Simulation summary

Ag2B (Fm-3m) by HSE06 → computed band gap 0.00 eV
SiS0.5Se1.5 (Ibam), random-alloy phase by HSE06 → computed band gap 2.86 eV
Cs6PdTa4F28 (P-1) by r2SCAN+rVV10 → computed band gap 2.52 eV
Na3PaO4 (P2/c) by HSE06 → computed band gap 5.19 eV
LaFe2Ge2 (I4/mmm) by HSE06 → computed band gap 0.00 eV [observed: band gap 0 eV (a metal, no gap)]
Cd3AlGa2Sb3Te3 (Cm) by r2SCANh → computed band gap 1.09 eV
ScLuO3 (R-3c), fixed YLuO3 cell by SCAN → computed band gap 3.20 eV
ordered Sn0.5Ge0.5O2 (I-4m2), +2% biaxial strain in (001), no Poisson relaxation by AM05 → computed band gap 1.12 eV
Eu2ZnVO2S2 (P3m1) by HSE06 → computed band gap 0.97 eV
Ti20Se19 (P1) by HSE06 → computed band gap 0.09 eV
NaTlReCl6 (P-31c) by HSE06 → computed band gap 2.81 eV
Rb3ReO4 (I-42m), on the lattice of Cs3ReO4 by r2SCAN0 → computed band gap 4.13 eV